We ran r²SCAN on tetragonal HgLi9 in P4/mmm and found that its computed band-gap energy is 0.00 eV.

When triclinic Sn2MnF6 in P1 is calculated with r²SCAN, the computed band-gap energy is 2.38 eV.

We ran HSE on LaInO3 in R3c and found that its computed band-gap energy is 4.37 eV.

We ran HSE06@PBE on rock-salt caesium fluoride (pressurized to 2 GPa) and found that its computed band-gap energy is 7.57 eV. Experimentally, CsF (Fm-3m) at ambient pressure has a band gap of 10.0 eV.

We ran r²SCAN on vacancy-ordered double perovskite cesium hexaiodotellurate(IV) and found that its computed band-gap energy is 1.61 eV. As measured, it has an optical gap of 1.52 eV (optical).

When orthorhombic SnGe2S3 in Immm is calculated with GGA-PBEsol, the computed band-gap energy is 0.00 eV.

We ran evGW0 on monoclinic GaAlP2O8 in C2 and found that its computed band-gap energy is 9.36 eV.

When beta-indium(II) selenide is calculated with r2SCAN+D3(BJ), the computed band-gap energy is 0.74 eV. Experimentally, InSe (P63/mmc) has a band gap of 1.27 eV (300 K, optical absorption).

We ran HSE on orthorhombic CuSrSF in Cmme and found that its computed band-gap energy is 2.68 eV. In the lab, CuSrSF (P4/nmm) shows a band gap of 3.1 eV.

When hexagonal In3P4H3 in P63mc is calculated with HSE, the computed band-gap energy is 1.95 eV.

When InSeBr in R3m is calculated with HSE, the computed band-gap energy is 2.34 eV.

We ran HSE on Rb2MgSnO4 in Pnnm and found that its computed band-gap energy is 4.42 eV.

We ran r²SCAN on rhombohedral CuY2TlO4 in R-3m and found that its computed band-gap energy is 0.84 eV.

We ran DFT-LDA on cubic Hg4Te3S in P-43m and found that its computed band-gap energy is 0.00 eV.

When tetragonal Al2BaPo4 in P4/nbm is calculated with HSE, the computed band-gap energy is 1.52 eV.

We ran r²SCAN on trigonal AlBe3AgS5 in P3m1 and found that its computed band-gap energy is 2.59 eV.

When tetragonal ZnF2 (zinc(II) fluoride) in I-42d is calculated with r²SCAN, the computed band-gap energy is 4.90 eV. In experiments on ZnF2 (P42/mnm), the band gap is 7.0 eV.

We ran HSE on rhombohedral NbSeI in R3m and found that its computed band-gap energy is 1.10 eV.

We ran HSE on tetragonal AlInBr4 in I41/a and found that its computed band-gap energy is 4.02 eV.

We ran PBE0@PBE on rhombohedral TlBiTe2 (thallium bismuth ditelluride) in R-3m and found that its computed band-gap energy is 0.92 eV.

When cubic BN (boron nitride) in F-43m is calculated with PBE0, the computed band-gap energy is 6.64 eV. In experiments on BN (F-43m), the band gap is 6.4 eV (zincblende, 300 K).

When Si2GeSn in Pmm2 (-2.4% biaxial strain in the (001) plane, other dimensions held) is calculated with PBE0, the computed band-gap energy is 1.15 eV.

We ran HSE on tetragonal MgGa2Se4 (magnesium gallium selenide) in I-42m and found that its computed band-gap energy is 2.21 eV. Experimentally, MgGa2Se4 (defect chalcopyrite-like, tetragonal, I-4) has a band gap of 2.96 eV (powder, 300 K, UV-Vis-NIR diffuse reflectance).

When monoclinic Pb2HfSi3N8 in C2 is calculated with SCAN, the computed band-gap energy is 0.32 eV.